First-principles data

formula & space group & system & theory & result & measured \\
\hline
YZrGe & P4/nmm & - & DFT-r2SCAN & electrons per atom (filled shells, Y 4d) 1.9; band centre from the Fermi level (filled shells, Y 4d) -1.88 eV; electrons per atom (filled shells, Zr 4d) 3.1; band centre from the Fermi level (filled shells, Zr 4d) -1.42 eV; electrons per atom (filled shells, Ge 4s) 1.4; band centre from the Fermi level (filled shells, Ge 4s) -8.48 eV & - \\
K2NiF4-type Ba$_{2}$ZrS$_{4}$(001)/orthorhombic Ca$_{2}$Si(001) interface & - & - & r2SCAN+rVV10 & work of separation 0.89 J/m²; shortest distance across 2.75 Å & - \\
MoMgCa$_{2}$O$_{6}$ & P2$_{1}$/c & - & DFT-r2SCAN & mean Bader charge (Ca) 1.61 e; mean Bader charge (Mg) 1.76 e; mean Bader charge (Mo) 2.87 e; mean Bader charge (O) -1.31 e & - \\
HfNiF$_{6}$ (210) & Fm$\bar{3}$m & terminated by F (out of NiHfF$_{4}$), with half a plane of F, NiHfF$_{3}$ (out of NiHfF$_{4}$) and 2 F beneath, from the bulk band edges & DFT-HSE06 & surface electron affinity 3.3 eV & - \\
Pt$_{8}$La$_{2}$Si & Amm2 & - & DFT-r2SCAN & states at the Fermi level per eV per atom of its element (La 5d) 0.31; states at the Fermi level per eV per atom of its element (La 4f) 0.045; states at the Fermi level per eV per atom of its element (Pt 5d) 0.34; states at the Fermi level per eV per atom of its element (Si 3p) 0.27 & - \\
WC-type molybdenum mononitride & P$\bar{6}$m2 & - & DFT-PBEsol & elastic Debye temperature 695.1 K & - \\
IrSb2 & P21/c & electrons & HSE06 with spin–orbit coupling & Seebeck coefficient at 900 K (doping 1e+18 per cm³) 1 μV/K; Seebeck coefficient at 900 K (doping 1e+19 per cm³) -479 μV/K; Seebeck coefficient at 900 K (doping 1e+20 per cm³) -346 μV/K; Seebeck coefficient at 900 K (doping 1e+21 per cm³) -154 μV/K & - \\
C$_{5}$H$_{7}$N$_{3}$OS$_{2}$ & P$\bar{1}$ & - & r2SCAN+rVV10 & elastic constant (C45) 3.0 GPa; elastic constant (C46) 3.5 GPa; elastic constant (C56) -1.2 GPa & - \\
SnTiSe$_{2}$ & R$\bar{3}$m & - & DFT-r2SCAN & width of hyperbolic range 0.00 eV; mean interband ε2 from 800 to 2500 nm 25 & - \\
Zn$_{2}$Si$_{2}$AsP$_{3}$ & C2 & Si-on-Zn antisite defect (Si$_{Zn}$) & r2SCAN with HSE06 band edges & zero phonon line (hole capture at charge +1) 1.26 eV; relaxation energy (hole capture at charge +1) 0.30 eV; mean phonon energy (hole capture at charge +1) 37 meV; lower bound on the Huang Rhys factor (hole capture at charge +1) 8.2; classical barrier to nonradiative capture (hole capture at charge +1) 0.76 eV; emission peak if radiative (hole capture at charge +1) 0.96 eV & - \\
NbTi$_{2}$Ge$_{2}$ & P4/mbm & - & DFT-r2SCAN & shear modulus 92.6 GPa; Young's modulus 232 GPa; Poisson ratio 0.25; density 6.87 g/cm³; hydrostatic bulk modulus 153 GPa; universal anisotropy index 0.19 & - \\
CoSc$_{3}$ & Immm & - & DFT-r2SCAN & unscreened plasma energy of free electrons 3.60 eV; least unscreened plasma energy over polarisations 3.08 eV; lowest plasmon 7.92 eV; sunlight absorbed by an opaque piece 48 %; daylight through a 10 nm film 27 %; width of hyperbolic range 0.00 eV & - \\
Pb2O3 & R-3 & - & DFT-r2SCAN & volume 18 Å³ per atom & Pb2O3 (P21/c): volume 15.28 Å³/atom (diffraction) \\
TaNiB & Cmcm & - & DFT-r2SCAN & volume 11 Å³ per atom & - \\
GaPdEr & Pnma & - & DFT-r2SCAN & nearest neighbours (Pd–Ga) 2.58 Å; nearest neighbours (Er–Pd) 2.88 Å & - \\
FeCo2AlC & P4/mmm & +1% biaxial strain in the (100) plane & DFT-PBEsol & lowest optical phonon at the zone centre (negative if imaginary) 173.7 cm⁻¹ & - \\